Calculated properties

Compound; Space group; System; Functional; Remark; Result; expt.
BiSbSeTe2; P2/m; sheet, 2 layers; r²SCAN+D3(BJ); -; cleaving energy 0.31 J/m^2; -
Ba2AgBSe4; Fddd, No. 70; -; DFT-HSE06; -; computed smallest valence-to-conduction band separation at the same k-point 2.83 eV; -
NaAsS2; C2/c, No. 15; -; DFT-r2SCAN; -; "ε_∞ 6.48; lowest optical phonon frequency at Γ 39 1/cm; highest phonon frequency at Γ with the non-analytical term correction 385 1/cm"; -
ScIn2AlO6; R3; -; PBE0; -; computed lowest direct bandgap 4.996 eV; -
La2Ru; Fm-3m, No. 225; -; DFT-PBE; -; "ρ_calc 7.17 g/cc; atomisation energy per atom 5.25 eV atom⁻¹; density of states at the Fermi level 0.73 per eV per atom"; -
CsCdScSe3; Cmcm, No. 63; -; DFT-HSE06; -; computed smallest valence-to-conduction band separation at the same k-point 2.72 eV; -
LuIrC; P42/mmc, No. 131; -; r²SCAN+rVV10, for the best-conducting or the mean polarisation; -; lowest plasmon energy for the most conductive or the average polarisation 17.74 eV; -
HfIr3; Pm-3m, No. 221; -; DFT-r2SCAN; -; "near-Fermi-level density of states (DOS, window half-width ≈ 0.2 eV) 0.640 states/eV per atom; average Fermi velocity 5.159 10⁵ m/s; direction-averaged Drude plasma frequency 5.997 eV; direction-averaged ρλ 8.559 10⁻¹⁶ Ω m²"; -
Li2MgTiO4; I-4, No. 82; -; DFT-r2SCAN; -; high-frequency dielectric constant ε_∞ (r2SCAN) 3.09; -
CdZnS2; P-4m2; at 0.5 GPa; GW (G₀W₀@PBE); -; computed lowest direct bandgap 2.416 eV; -
WSeF4; I4mm; -; r²SCAN+D4; -; V/N 19.7 A^3/atom; -
Na2ThF6; P-62m, No. 189; -; DFT-r2SCAN; -; V/N 13.0 A^3/atom; -
SrCuN; P42/mmc, No. 131; temperature: 300, doping: 20; DFT-r2SCAN; -; computed band gap (+) or band overlap (−) with spin–orbit coupling -0.01 eV; -
LiLa2HO3; Immm, No. 71; -; DFT-r2SCAN; -; net magnetization 0.00 μB per atom; -
LiFe2P2; I4/mmm, No. 139; -; DFT-PBE; -; V/N 12.8 A^3/atom; -
ordered Ba0.75Sr0.25Te; Pm-3m, No. 221; -; PET-OMAD-S (machine-learned potential); -; "aggregate shear-wave velocity V_S 1.808 km/s; Θ_D (elastic) 174.5 K"; -
BaAl2O(BO3)2; R32, No. 155; -; DFT-r2SCAN; -; "ρ_calc 3.02 g/cc; energy relative to competing phases 16 meV/atom; atomisation energy per atom 6.52 eV atom⁻¹"; -
LiMnAs; P4/nmm, No. 129; -; DFT-r2SCAN; -; "largest atom-resolved magnetic moment 3.80 μ_B; net magnetization 0.00 T"; ordered moment 3.72 μB (for Mn, at 1.6 K, by neutron diffraction, on a powder)
Pd3InSnS2; R-3m, No. 166; -; DFT-r2SCAN; -; "phonon-limited resistivity at 300 K along the most conductive direction (r2SCAN) 44.40 μΩ cm; r2SCAN electrical resistivity anisotropy ratio (max/min) 1.68; electrical resistivity due to phonon scattering at 77 K, calculated with Ziman's formula and the r2SCAN functional 10.07 μΩ cm; phonon-limited temperature coefficient of resistivity α (r2SCAN, 300 K) 0.35 % per K; r2SCAN Drude scattering time τ at 300 K 6.8 fs; plasma energy ħω_p (r2SCAN) 3.74 eV"; -
BaSr2W2O9; R-3m; -; DFT-r2SCAN; -; net magnetization 0.00 μB per atom; -
HfO2; P42/nmc, No. 137; -; DFT-PBEsol; -; "average high-frequency dielectric constant 5.133; mean long-wavelength refractive index 2.266"; HfO2 (phase not stated): electronic permittivity 4 (from refractive index squared), refractive index 1.95 (infrared)
NaCdP; P63/mmc, No. 194; -; r²SCAN+rVV10; without LO-TO splitting; top zone-centre optical mode 289 1/cm; -
HfMn2B4; Immm, No. 71; -; DFT-r2SCAN; -; "ρ_calc 8.53 g/cc; atomisation energy per atom 6.00 eV atom⁻¹; density of states at the Fermi level 0.27 per eV per atom"; -
TaSe2; -; sheet, two layers, parallel, Se over a hollow; PBE+D3(BJ); -; "near-Fermi-level density of states (DOS, window half-width ≈ 0.2 eV) 0.789 states/eV per atom; binding energy per unit area between the two layers 0.556 J/m^2"; -
Zr3BeB5; P-62m, No. 189; -; DFT-PBE; -; "ρ_calc 5.80 g/cc; atomisation energy per atom 6.85 eV atom⁻¹; density of states at the Fermi level 0.20 per eV per atom"; -
LuAg2; I4/mmm, No. 139; -; phonons alone in PBEsol, at 300 K; -; 300 K mean free path of conduction electrons 22.8 nm; -
Na2MgZnH6; R-3, No. 148; -; DFT-r2SCAN; -; "hydrogenic acceptor ionization energy E_A 81.89 meV; hydrogenic acceptor radius 5.0 Å; hydrogenic donor ionization energy E_D 18.84 meV; effective donor Bohr radius a_D 22.6 Å; ε_static (point-charge screening) 17.0"; -
PdB; Pnma; -; DFT (LDA); -; V/N 10.0 A^3/atom; -
Ni(NH3)2I2; C2; -; r²SCAN+rVV10; -; min(E_non-FM) − E_FM -1.8 meV per magnetic atom; -
InAlN2; P3m1; -; DFT (LDA); -; computed lowest direct bandgap 1.093 eV; Al0.5In0.5N (alloy, wurtzite, P63mc): optical gap 2.56 eV (film, sputtered on sapphire, degenerate n-type 10^20-10^21 cm-3, Burstein-Moss shifted)
NbOCl3; P-421m, No. 113; -; DFT-HSE06; -; computed band gap 4.07 eV; -
CuIr; P4/mmm, No. 123; -; DFT (LDA); -; "elastic stiffness c13 243.5 GPa; elastic stiffness c33 289.2 GPa; elastic stiffness c44 120.4 GPa; Poisson's ratio from the Hill-averaged bulk and shear moduli 0.361; longitudinal wave speed c_L in a polycrystal 4.826 km/s; aggregate shear-wave velocity V_S 2.250 km/s"; -